Simulation summary

When B6Ba2H4O13 (P21) is calculated with r2SCAN, the formation energy per atom is -2.44 eV/atom.
When sodium pentasulfide (Na2S5) (R-3) is calculated with r2SCAN, the formation energy per atom is -0.52 eV/atom. Experiment gives Na2S5 (Pnma) a formation enthalpy of -410 kJ/mol, or -0.61 eV/atom (powder, 298.15 K, experimental value quoted from the National Bureau of Standards tables).
We ran r2SCAN on Ba3Nd8O20PbPd4 (Pc) and found that its formation energy per atom is -2.76 eV/atom.
When Mg2PtSi (P63/mmc) is calculated with r2SCAN, the formation energy per atom is -0.47 eV/atom.
We ran r2SCAN+rVV10 on cesium bismuthide (Cs3Bi) (Fm-3m) and found that its formation energy per atom is -0.54 eV/atom.
We ran r2SCAN on ordered MgSe0.75S0.25 (Pm-3m) and found that its formation energy per atom is -1.50 eV/atom.
When HgO6Pb2W (R3) is calculated with r2SCAN, the formation energy per atom is -1.53 eV/atom.
When BaNiS2 (P4/nmm) is calculated with r2SCAN, the formation energy per atom is -1.44 eV/atom.